Q: What does r2SCAN+rVV10 give for trigonal TiCrBa2Se6 in P-3m1?
A: The (ρλ)_max (worst transport axis) is 50.6 ×10⁻¹⁶ Ω m².

Q: What does r2SCAN with spin–orbit coupling give for monoclinic MgGe2Br6 in C2/m?
A: The VB spin splitting is 0.00 meV, the valence-band spin-splitting coefficient α is 0.00 eV Å, the energy separation of the spin-split conduction bands is 0.00 meV and the CB spin-splitting coefficient α is 0.00 eV Å.

Task: estimate the r2SCAN+rVV10 result for rhombohedral Sn2AgSe3S in R-3m.
Answer: unscreened free-electron (Drude) plasma energy 3.05 eV, smallest principal Drude plasma energy ħω_p 2.97 eV, lowest-energy plasmon 0.96 eV, transparency bandwidth above the plasmon resonance 0.46 eV, absorptance averaged over the solar spectrum in the opaque limit 69 % and T_vis of a 10 nm film 59 %

Task: estimate the r2SCAN+rVV10 shifted to the HSE06 gap result for monoclinic C2H12Br4HgN6 in C2/c.
Answer: long-wavelength refractive index 1.78, high-frequency dielectric constant 3.16, n(589 nm) 1.83, optical anisotropy Δn in the long-wavelength limit 0.070, birefringence Δn at 589 nm 0.070 and V_d 22

Q: What does r²SCAN give for monoclinic ZnPt2 in P2/m?
A: The L* is 83, the a* value is 0.00, the CIELAB yellow-blue coordinate b* is 3 and the C* value in CIELAB color space is 3.

Q: What does HSE give for monoclinic Li2B2Se5 in C2/c?
A: The high-frequency dielectric constant is 6.25, the index of refraction is 2.50, the birefringence is 0.294, the reflectivity below the band gap is 0.184 and the clamped-ion polarisability is 25.4 Å³ per formula unit.

Task: estimate the HSE result for K2Ti(OH)6 in R-3.
Answer: calculated smallest direct gap 5.06 eV and calculated electronic band gap E_g with SOC included 5.06 eV

Q: What does LDA give for trigonal Zr2HfSe6 in P-31c (remark: doubtful: it includes the strain energy of another functional's geometry)?
A: The configurational energy relative to the ordered P-31m structure containing 67% unlike pairs is 0.029 meV atom⁻¹.

Task: estimate the r²SCAN result for orthorhombic Hf2ScMgN4 in Imma.
Answer: unscreened plasma frequency 4.96 eV, root-mean-square Fermi velocity 8.54 ×10⁵ m/s, ρ·λ 17.2 ×10⁻¹⁶ Ω m², ω_p,min 4.63 eV, plasma frequency along the direction where it is highest 5.17 eV and product of bulk resistivity and mean free path (ρ_0λ) along the optimal axis 16.1 ×10⁻¹⁶ Ω m²

Task: estimate the r²SCAN result for HfMn2Ga5 in I4/mmm.
Answer: stiffness coefficient c11 189 GPa, stiffness coefficient c12 43.1 GPa, stiffness coefficient c13 61.6 GPa, stiffness coefficient c33 182 GPa, stiffness coefficient c44 72.5 GPa and stiffness coefficient c66 69.1 GPa

Q: What does HSE give for ZnAs in Pbca?
A: The calculated smallest direct gap is 1.39 eV and the calculated electronic band gap E_g with SOC included is 0.90 eV.
Measurements on it find a band gap of 0.9 eV (diffuse reflectance).

Q: What does EAM (force field) give for tetragonal NiW2 in I4/mcm?
A: The isotropic shear modulus μ (Hill approximation) is 152.7 GPa, the Hill-averaged Young's modulus is 390.3 GPa, the single-crystal elastic constant C11 is 498.0 GPa, the single-crystal elastic constant C12 is 228.7 GPa, the single-crystal elastic constant C13 is 193.3 GPa and the single-crystal elastic constant C33 is 428.5 GPa.